Computed values

Task: estimate the r²SCAN result for GaSb<sub>2</sub>Zr<sub>6</sub> (P-62m).
Answer: E above hull 0.0 meV/atom, atomization energy per atom 5.41 eV/atom, DOS at the Fermi level 0.30 per eV per atom, bare linear specific-heat coefficient γ<sub>b</sub> 6.30 mJ/(mol K²), D<sub>calc</sub> 7.21 g/cc and ΔE<sub>f</sub> with SOC -0.737 eV/atom

Task: estimate the PBEsol+DMFT result for Ni3In (P63/mmc).
Answer: electronic specific heat coefficient 26.840 mJ/(mol K²)
Experiment gives Ni3In (P63/mmc) a Sommerfeld coefficient of 51.6 mJ/(mol K²) (with the phonons' share taken from Ni₃Sn, at a low temperature, from the heat capacity, on a sintered polycrystal).

Task: estimate the r²SCAN result for MoW<sub>7</sub> (Im-3m).
Answer: constant-volume heat capacity at 50 K 44.8 J/(mol K), constant-volume heat capacity at 100 K 125.6 J/(mol K), constant-volume heat capacity at 200 K 176.0 J/(mol K), constant-volume heat capacity at 298 K 188.8 J/(mol K), constant-volume heat capacity at 600 K 196.8 J/(mol K) and constant-volume heat capacity at 1000 K 198.4 J/(mol K)

Q: What does r²SCAN give for apatite-type strontium chlorovanadate (Sr5V3O12Cl)?
A: The phonon entropy at 50 K is 50 J/(mol K), the phonon entropy at 100 K is 162 J/(mol K), the phonon entropy at 200 K is 361 J/(mol K), the phonon entropy at 298 K is 512 J/(mol K), the phonon entropy at 600 K is 827 J/(mol K) and the phonon entropy at 1000 K is 1082 J/(mol K).

Task: estimate the PBEsol+DMFT result for gamma-trititanium pentaoxide (Ti3O5) (-2.4% uniaxial strain parallel to [100]).
Answer: electronic specific heat coefficient 16.744 mJ/(mol K²)

Q: What does r²SCAN, harmonic, at constant volume give for Gd3Pd4Zn4 (Immm)?
A: The harmonic heat capacity C<sub>V</sub> at 298 K (r2SCAN) is 266 J/(mol K).

Task: estimate the r²SCAN+rVV10 result for AgPtSb<sub>6</sub> (C2/m).
Answer: E above hull 120 meV/atom, atomization energy per atom 3.34 eV/atom, DOS at the Fermi level 0.43 per eV per atom, bare linear specific-heat coefficient γ<sub>b</sub> 8.00 mJ/(mol K²), D<sub>calc</sub> 7.73 g/cc and ΔE<sub>f</sub> with SOC -0.070 eV/atom

Task: estimate the r²SCAN+U result for CaNi2O4 (P2/c).
Answer: constant-volume heat capacity at 50 K 11.2 J/(mol K), constant-volume heat capacity at 100 K 42.7 J/(mol K), constant-volume heat capacity at 200 K 100.1 J/(mol K), constant-volume heat capacity at 298 K 131.6 J/(mol K), constant-volume heat capacity at 600 K 161.7 J/(mol K) and constant-volume heat capacity at 1000 K 169.4 J/(mol K)

Task: estimate the PET-OMAD-S (machine-learned potential) result for chalcopyrite MgSiP2 (I-42d).
Answer: lowest q = 0 optical phonon frequency ν<sub>opt</sub> (minus sign if imaginary) 111.7 1/cm, mean linear expansion coefficient α at room temperature 3.907 ×10⁻⁶ K⁻¹, overall Grueneisen parameter (T = 300 K) 0.506, isobaric heat capacity C<sub>p</sub> at room temperature 83.68 J/(mol K) and entropy at 298.15 K 91.96 J/(mol K)

Q: What does r²SCAN give for AgCrSnS4 (Imma)?
A: The phonon entropy at 50 K is 21.7 J/(mol K), the phonon entropy at 100 K is 64.4 J/(mol K), the phonon entropy at 200 K is 145.6 J/(mol K), the phonon entropy at 298 K is 205.1 J/(mol K), the phonon entropy at 600 K is 320.6 J/(mol K) and the phonon entropy at 1000 K is 408.8 J/(mol K).

Q: What does r²SCAN+rVV10 give for melt-quenched amorphous SiO<sub>2</sub>-B<sub>2</sub>O<sub>3</sub> (molar ratio 76.5:23.5) (remark: a learned potential made the glass)?
A: The S<sub>vib</sub>(300 K) is 1.67 k_B per atom and the ZPVE is 114 meV/atom.

Q: What does r²SCAN give for SrIrAl2 (R3m)?
A: The E above hull is 46 meV/atom, the atomization energy per atom is 4.70 eV/atom, the DOS at the Fermi level is 0.38 per eV per atom, the bare linear specific-heat coefficient γ<sub>b</sub> is 3.56 mJ/(mol K²), the D<sub>calc</sub> is 5.96 g/cc and the ΔE<sub>f</sub> with SOC is -0.666 eV/atom.

Task: estimate the r²SCAN result for Ag<sub>8</sub>CaZn<sub>2</sub> (C2/m).
Answer: E above hull 59 meV/atom, atomization energy per atom 2.61 eV/atom, DOS at the Fermi level 0.25 per eV per atom, bare linear specific-heat coefficient γ<sub>b</sub> 6.6 mJ/(mol K²) and D<sub>calc</sub> 8.83 g/cc

Task: estimate the PBEsol+DMFT result for CoFe<sub>3</sub>Mn (Imm2).
Answer: electronic specific heat coefficient 38.225 mJ/(mol K²)

Task: estimate the r²SCAN result for SrNbIr2Al (I-4m2).
Answer: E above hull 55 meV/atom, atomization energy per atom 5.86 eV/atom, DOS at the Fermi level 0.83 per eV per atom, bare linear specific-heat coefficient γ<sub>b</sub> 9.80 mJ/(mol K²), D<sub>calc</sub> 9.80 g/cc and ΔE<sub>f</sub> with SOC -0.643 eV/atom

Task: estimate the PET-OMAD-S (machine-learned potential) result for CdGeAs<sub>2</sub> (cadmium germanium diarsenide) (P-4m2).
Answer: lowest q = 0 optical phonon frequency ν<sub>opt</sub> (minus sign if imaginary) 50.98 1/cm, mean linear expansion coefficient α at room temperature 7.537 ×10⁻⁶ K⁻¹, overall Grueneisen parameter (T = 300 K) 0.846, isobaric heat capacity C<sub>p</sub> at room temperature 95.20 J/(mol K) and entropy at 298.15 K 152.96 J/(mol K)
In the lab, CdGeAs2 (I-42d) shows a heat capacity of 96 J/(mol K) and a standard entropy of 153 J/(mol K) (298 K, integrated from measured Cp, low-temperature calorimetry).